We ran r²SCAN+rVV10 on Mg3ZnO4 (Pm-3m) and found that its atomic volume is 9 Å³/atom.
When a film of monoclinic Ca3V2O8 (100) on monoclinic GeS2 (001) is calculated with r²SCAN+rVV10 with HSE06 band edges, the E_v(Ca3V2O8) - E_v(GeS2) is -0.87 eV and the E_c(Ca3V2O8) - E_c(GeS2) is 0.67 eV.
We ran r2SCAN meta-GGA on tetragonal intermetallic Y4Ni3Ru (P4/mmm, no. 123) and found that its bulk elastic modulus is 96 GPa.
When orthorhombic F2Ge (P2_12_12_1, no. 19) is calculated with r2SCAN meta-GGA, the atomic volume is 16 Å³/atom. Experimentally, it has a volume of 16.73 Å³/atom (diffraction).
When orthorhombic intermetallic V4WAl (Cmmm, no. 65) is calculated with r2SCAN meta-GGA, the DOS at E_F with SOC is 0.91 per eV per atom and the cohesive energy per atom with spin-orbit coupling (SOC) is 5.07 eV per atom.
We ran diffusion Monte Carlo on cohesion (with LDA's fixed nodes) on rhombohedral gallium fluoride (GaF3) (R-3c, no. 167) and found that its DMC cohesive energy is 4.48 eV per atom. In the lab, GaF3 (R-3c) shows a cohesive energy of 4.35 eV per atom (heats of formation).
We ran r2SCAN meta-GGA on tetragonal intermetallic BaYMg2 (P4/mmm, no. 123) and found that its atomic volume is 34 Å³/atom.
When the (10-1) surface of Mg2V4O9 (C2/c) (ending in half a plane of O over half a plane of O and O) is calculated with r2SCAN meta-GGA, the surface energy per unit area is 1.3 J m⁻².
When monoclinic lithium zirconium tin selenide (Li2ZrSnSe4) (P2/m, no. 10) is calculated with r2SCAN meta-GGA, the Fermi-level DOS projected onto Zr 4d orbitals (per eV per Zr atom) is 0.51, the Fermi-level DOS projected onto Sn 5s orbitals (per eV per Sn atom) is 0.090, the Fermi-level DOS projected onto Sn 5p orbitals (per eV per Sn atom) is 0.005 and the Fermi-level DOS projected onto Se 4p orbitals (per eV per Se atom) is 0.056.
We ran r2SCAN meta-GGA on rhombohedral potassium tantalum oxide (K2Ta4O11) (R-3c, no. 167) and found that its m_h (∥ ab) is 2.3 m0 and its m*_h,∥c is 5.1 m0.
We ran r2SCAN meta-GGA on monoclinic vanadium antimonide (VSb2) (C2/m, no. 12) and found that its highest spin moment in any atom-centred sphere is 0.68 μ_B.
When As on Se's site in Na2Se3 (Pnma) (site 4c at 0.38 0.25 0.2) is calculated with HSE06 hybrid DFT, the donor level (0/+) above E_v is 0.11 eV, the donor level (0/+) below E_c is 1.29 eV, the acceptor level (-/0) above E_v is 1.18 eV and the acceptor level (-/0) below E_c is 0.21 eV.
When holes in triclinic AsS2Te (P1, no. 1) is calculated with HSE06 + SOC, the maximum power factor divided by relaxation time at 300 K is 17 ×10¹⁰ W/(m K² s), the maximum power factor divided by relaxation time at 600 K is 30 ×10¹⁰ W/(m K² s) and the maximum power factor divided by relaxation time at 900 K is 34 ×10¹⁰ W/(m K² s).
We ran r²SCAN with HSE06 band edges on Cd(i) in rhombohedral cadmium tin fluoride (CdSnF6) (R-3, no. 148) (remark: further charges may be stable) and found that its number of unpaired electrons (q = +2) is 0.00 and its number of unpaired electrons (q = +1) is 1.
When tetragonal B4BaC4Sr (I422, no. 97) is calculated with r2SCAN meta-GGA, the theoretical band-gap energy is 0.3 eV.
We ran HSE06 hybrid DFT on the (010) surface of V3Mo3Al (P-1) (11.3 Å film) and found that its electronic density of states near the Fermi level (within about 0.2 eV) is 0.524 states/eV per atom.
We ran r²SCAN+rVV10 on the (210) face of cubic indium aluminum antimonide (InAl3Sb4) (P-43m, no. 215) (top layer Sb, then 2 Al, from the bulk band edges) and found that its valence band maximum below the vacuum level is 4.8 eV.
We ran evGW@r²SCAN on Sr2NCl (P63/mmc) and found that its theoretical band-gap energy is 3.5 eV.
When monoclinic titanium niobium tungsten oxide (Ti3Nb3W2O16) (C2, no. 5) is calculated with r²SCAN+rVV10, the atomic volume is 11 Å³/atom.
When NaNbO3 (R3c) is calculated with r2SCAN meta-GGA, the 4d-projected electron count per Nb site in the occupied bands is 2.5, the Nb 4d-band center vs. VBM (occupied states) is -3.42 eV, the 2p-projected electron count per O site in the occupied bands is 4.9 and the O 2p-band center vs. VBM (occupied states) is -2.00 eV.
We ran r²SCAN+rVV10 on the (010) face of orthorhombic strontium hafnium sulfide (Sr2HfS4) (Pbam, no. 55) (top layer S, then Hf, from the bulk band edges) and found that its valence band maximum below the vacuum level is 6.2 eV.
When triclinic C12H14FeN2O2S2 (P-1, no. 2) is calculated with HSE06 hybrid DFT, the theoretical smallest direct band-gap energy E_g,dir is 3.23 eV and the theoretical energy gap including spin-orbit interaction is 3.21 eV.
When Ba2IrGa (R3m) is calculated with r²SCAN+rVV10, the interband imaginary permittivity ε″ at 0.5 eV is 36, the interband imaginary permittivity ε″ at 0.75 eV is 24, the interband imaginary permittivity ε″ at 1 eV is 19, the interband imaginary permittivity ε″ at 1.25 eV is 19, the interband imaginary permittivity ε″ at 1.5 eV is 17 and the interband imaginary permittivity ε″ at 2 eV is 11.
We ran r²SCANh on TiPoO4 (Pnc2) and found that its total magnetic moment per atom is 0.0 μB/atom.
When amorphous C38Si24B20N18 at 3.048 g/cm³ is calculated with r²SCAN+rVV10 (remark: a learned potential made the glass), the clamped-ion relative permittivity is 8.50 and the static dielectric constant (electronic + ionic) is 14.3.
We ran r²SCAN+rVV10 on CsLi2I2Cl (Cmcm) and found that its electron effective mass is 0.40 m0.
We ran r2SCAN meta-GGA on orthorhombic intermetallic Ca2Ni2Ag (Immm, no. 71) and found that its dip position in the reflection spectrum is 630 nm and its reflectivity at the bottom of the spectral dip is 51 %.
We ran r²SCAN+rVV10 on K2NaSnCl5 (Cmc21) and found that its average volume of potassium atoms by Bader partitioning is 21.9 Å³, its average volume of sodium atoms by Bader partitioning is 9.6 Å³, its average volume of tin atoms by Bader partitioning is 25.5 Å³ and its average volume of chlorine atoms by Bader partitioning is 35.1 Å³.
When the (20-1) face of monoclinic F8GeSn2 (C2/m, no. 12) (top layer F, then F and 2 F) is calculated with r²SCAN+rVV10, the directionally averaged tensile surface stress is 0.3 N/m.
When monoclinic CoPSb (P2_1/c, no. 14) is calculated with HSE06 + SOC, the thermopower S at 300 K (undoped, direction of third-highest electrical conductivity) is -144 uV/K, the thermopower S at 600 K (undoped, direction of third-highest electrical conductivity) is -176 uV/K and the thermopower S at 900 K (undoped, direction of third-highest electrical conductivity) is 228 uV/K.
When orthorhombic intermetallic ThCu5In (Pnma, no. 62) is calculated with r2SCAN meta-GGA, the DOS(E_F) is 0.36 per eV per atom.
When tetragonal intermetallic Ca4PdAu3 (I4/mmm, no. 139) is calculated with r2SCAN meta-GGA, the ω_p is 5.92 eV, the v_F,rms is 7.16 ×10⁵ m/s, the ρλ is 11.0 ×10⁻¹⁶ Ω m², the minimum plasma energy ħω_p is 5.91 eV, the maximum plasma frequency is 5.95 eV and the best-axis ρλ is 10.8 ×10⁻¹⁶ Ω m².